Computed values

Compound	Space group	Case	Method	Remark	Result	expt.
sanbornite (barium disilicate)	-	conduction electrons	r²SCAN + SOC	-	thermopower S with 1e+18 carriers/cm³ at room temperature -398 μV/K; thermopower S with 1e+19 carriers/cm³ at room temperature -206 μV/K; thermopower S with 1e+20 carriers/cm³ at room temperature -68 μV/K	-
NbPdCu	P-6m2, hexagonal	-	DFT-r2SCAN	-	shortest Pd–Cu bond length 2.51 angstrom; nearest-neighbour spacing d(Nb–Nb) 2.69 angstrom	-
β-calcium orthosilicate	-	-	r²SCAN, Reuss's bound at 300 K	-	bulk modulus (Reuss bound) at room temperature calculated with r²SCAN 101.7 GPa	bulk modulus = 103 GPa (powder)
CoNiIr4Si4	P-3m1, trigonal	1/1 SL	DFT-PBEsol	-	bulk modulus K 240 GPa	-
Cu2RuWO6	P-1, triclinic	-	DFT-r2SCAN	-	largest atom-resolved magnetic moment 0.59 μ_B; net magnetization 0.00 T; energy advantage of parallel spin alignment over the best alternative arrangement -8 meV per magnetic atom	-
CrPd6Au2	C2/m, monoclinic	-	WC	not the ground state	average DOS within approximately ±0.2 eV of the Fermi level 1.227 states/eV per atom; spin polarisation of the electronic states near the Fermi level 44.16 %; maximum atom-resolved spin moment 3.079 μ_B	-
KMnAs2O7	P-1	-	r²SCAN+U	-	hull distance 0.0 meV atom⁻¹; mass per unit volume 3.75 g/cm^3	-
CoOs(NH3)6(SCN)6	P-1, triclinic	-	r²SCAN+rVV10	-	spin-orbit-corrected cohesive energy E_coh 4.18 eV/atom	-
BaP4Te2	Pnma, orthorhombic	hole-type charge carriers	r²SCAN + SOC	The undoped crystal's own electrons and holes change the coefficient by 10 μV/K or more up to 10¹⁸ per cm³ at 900 K, and the second set's often at heavier doping and lower temperature too. Those values hang on the gap, and on giving electrons and holes the same relaxation time. r2SCAN usually makes a gap too narrow. HSE06 gives these bands a gap of 1.64 eV	thermopower S with 1e+18 carriers/cm³ at 900 K 675 μV/K; thermopower S with 1e+19 carriers/cm³ at 900 K 495 μV/K; thermopower S with 1e+20 carriers/cm³ at 900 K 298 μV/K; thermopower S with 1e+21 carriers/cm³ at 900 K 105 μV/K	-
cesium diiodobromide	Pnma, orthorhombic	-	r²SCAN+rVV10 shifted to the HSE06 gap	-	long-wavelength limit of the optical refractive index n∞ 2.19; electronic dielectric constant 4.78; index of refraction at 589 nm 2.41; zero-frequency electronic birefringence Δn(0) 0.737; birefringence value (Δn) at λ = 589 nm 1.059; Abbe number 5.3	-
Sr2LaGaO5	Fmmm, orthorhombic	missing O atom (v_O), Wyck. 8e, frac. coords [0.25, 0.25, 0]	DFT-HSE06	further charges may be stable	transition level ε(2+/1+) measured from the VBM 3.50 eV; transition level ε(2+/1+) measured down from the CBM 1.49 eV; transition level ε(1+/0) measured from the VBM 4.35 eV; transition level ε(1+/0) measured down from the CBM 0.64 eV	-
TmTe5	Cmcm, orthorhombic	-	rev-vdW-DF2	4f moments left out	net spin moment 0.0 μ_B/atom	-